DFT results

In the lab, In0.75Ga0.25P (P63mc) shows a band gap of 1.6 eV (nanostructure, 10 K, photoluminescence assigned to band-to-band emission). HSE06 gives orthorhombic In3GaP4 [Pmm2, orthorhombic] (in the In3GaAs4 lattice) a computed minimum direct band gap of 0.900 eV.
r2SCAN predicts that Cs2NaScCl6 double perovskite [Fm-3m] (+2% biaxial strain in the (001) plane, other dimensions held) (remark: doubtful: the result may have an error that comes from the set-up or the analysis) has an effective mass of electrons of 3.39 m_0.
r2SCAN+rVV10 gives orthorhombic CsTmZnTe3 [Cmcm, orthorhombic] (300 K) a frequency below which phonons contribute 50% of κL of 33 1/cm and a frequency below which phonons contribute 90% of κL of 78 1/cm.
r2SCAN+rVV10 shifted to the HSE06 gap predicts that K3Ce2ZrSe6 [C2/m] has a refractive index in the long-wavelength limit of 2.62, an optical permittivity ε_opt of 6.84, a 589 nm refractive index of 2.27, a birefringence Δn at long wavelengths of 0.541, an optical birefringence at 589 nm of 0.450 and a direct absorption edge (α = 1 μm⁻¹) of 0.70 eV.
r2SCAN predicts that NiHfON [P21/m] has a plasma energy of 1.89 eV, a root mean square (RMS) electron velocity on the Fermi surface of 2.35 ×10⁵ m/s, a product of electrical resistivity ρ and carrier mean free path λ of 35.6 ×10⁻¹⁶ Ω m², a minimum unscreened plasma frequency of 0.62 eV, a max. plasma freq. of 2.36 eV and a ρλ product along the best axis of 22.0 ×10⁻¹⁶ Ω m².
r2SCAN+rVV10 gives orthorhombic PaCl3 [Cmcm, orthorhombic] a size of the spin moment per protactinium atom with spin-orbit interaction included of 1.38 μB.
r2SCAN predicts that the (100) surface plane of orthorhombic AgTeO2(NO3) [Pbcn, orthorhombic] (O termination above O and AgTeON) has a change in distance of the outermost O atoms from the slab midplane on relaxation of 0.07 Å.
r2SCAN+rVV10 gives tetragonal HfVTe [P4/nmm, tetragonal] a largest site-resolved magnetic moment of 1.98 μB, a spontaneous magnetization of 0.00 T and an abs((N_↑ − N_↓)/(N_↑ + N_↓)) at EF of 0.00 %.
HSE06 predicts that interstitial aluminum in YAG (Y3Al5O12) [Ia-3d, cubic] (remark: further charges may be stable) has an emission linewidth at 300 K for hole capture by the +2 charge state of 0.92 eV.
r2SCAN+rVV10 gives Sn3Se [Pmm2] an unscreened Drude ħω_p of 6.22 eV, a lowest of the three principal unscreened plasma energies of 6.02 eV, a lowest volume plasmon energy Ep of 14.86 eV, a negative of the ratio of the real to the imaginary part of the permittivity at 633 nm of 0.13, a percentage of solar radiation absorbed by an opaque slab of 33 % and a daylight transmission at 10 nm thickness of 15 %.
r2SCAN gives tetragonal La2Rh4GaGe3 [P-4m2, tetragonal] a superconducting gap parameter Δ of 0.69 meV, a relative width of the superconducting gap distribution of 43 %, a London penetration length of 72 nm, a ξ of 65 nm, an electronic heat capacity coefficient renormalised by electron-phonon coupling of 27 mJ/(K² mol of formula units) and a N(EF) for both spins of 0.63 per eV per atom.
r2SCAN gives tetragonal Ti2MnRh [P4/mmm, tetragonal] (remark: metallic, and in good metals electrons carry most of the heat) an electronic part of the thermal conductivity at 300 K derived from the electrical resistivity via the W–F law of 65 W m-1 K-1, a Pugh's ratio B/G of 2.07, a speed of sound (longitudinal) of 6.66 km/s, a S-wave velocity VS of 3.61 km/s, a Debye sound velocity vD of 4.03 km/s, a Debye temperature of 500 K and a glass limit of κ_lat of 1.3 W m-1 K-1.
r2SCAN gives Sr3Sc2MoO9 [C2/m] a formation enthalpy of -3.23 eV per atom.
r2SCAN predicts that tetragonal CaNb4O6 [P4/mmm, tetragonal] has an occupation n_4d per Nb atom of 3.4, a Nb 4d-band center vs. EF (occupied states) of -3.82 eV, an occupation n_2p per O atom of 4.9 and an O 2p-band center vs. EF (occupied states) of -6.04 eV.
MACE-MPA-0 (machine-learned potential) predicts that cubic Zr4FeRu3Co16 [P-43m, cubic] has a G_VRH of 72.93 GPa, a Hill-averaged Young's modulus of 192.4 GPa, a highest Γ-point phonon frequency of the simulation cell of 275.5 1/cm, a ΔE_mix vs. F-43m ZrFeCo4 and F-43m ZrRuCo4 of 3.080 meV/atom, a VRH Poisson's ratio of 0.319 and a longitudinal wave velocity of the polycrystalline aggregate of 5.559 km/s.
HSE12s predicts that a neutral Pt vacancy in PtIn5 [I4/mcm] (24-atom cell) has an average DOS within approximately ±0.4 eV of the Fermi level of 0.299 states/eV per atom.
As measured, NaBiWMoO8 (alloy, I41/a) has a band gap of 3.24 eV (optical absorption). HSE06 gives NaBiWMoO8 [I-4] a computed minimum direct band gap of 4.43 eV, a computed Eg (with SOC) of 3.47 eV and a computed minimum vertical band gap in the presence of SOC of 3.82 eV.
r2SCAN+rVV10 with HSE06 band edges gives F on Se's site in SiSe2 [I-42d] a number of singly occupied orbitals in the +1 charge state of 0.00, a number of singly occupied orbitals in the 0 charge state of 1 and a number of singly occupied orbitals in the -1 charge state of 0.00.
r2SCAN predicts that tetragonal TiNbSi2Sb2 [P4mm, tetragonal] has a L* of 77, a colour parameter a* of -3, a CIE 1976 b* coordinate of -3 and a chroma C* of 4.
DD-RSH-CAM gives interstitial Ru in cubic Sc2O3 [Ia-3] (remark: further charges may be stable) a zero-phonon line (ZPL) for hole capture at q = +1 of 4.84 eV, a structural relaxation energy after a defect of charge +1 captures a hole of 1.49 eV, an average vibrational quantum for hole capture by a center of charge +1 of 68 meV, a lower-bound Huang-Rhys factor for capture of a hole by the defect with charge +1 of 21.9, a crossing-point barrier for nonradiative multiphonon hole capture by the center in charge state +1 of 1.89 eV and a vertical emission energy for radiative hole capture by the +1 state of 3.35 eV.
PBE0 predicts that a hafnium-on-germanium substitution adjacent to a germanium vacancy in quartz-type GeO2 (remark: Hf_Ge–v_Ge(-2) can rearrange into a lower defect) has a (2-/-) CTL above the VBM of 4.91 eV.
r2SCAN predicts that monoclinic Zr4Ir3Pd [Pm, monoclinic] has an unscreened Drude ħω_p of 3.23 eV, a lowest of the three principal unscreened plasma energies of 2.91 eV, a lowest volume plasmon energy Ep of 13.68 eV, a percentage of solar radiation absorbed by an opaque slab of 45 %, a daylight transmission at 10 nm thickness of 22 % and a width of the energy range where the principal components of Re ε differ in sign of 0.00 eV.
r2SCAN gives orthorhombic AcSnH [Cmcm, orthorhombic] an average interband ε₂ between 800 and 2500 nm of 16.
HSE06 predicts that monoclinic CsKAgF6 [C2, monoclinic] has a computed E_gap of 2.20 eV.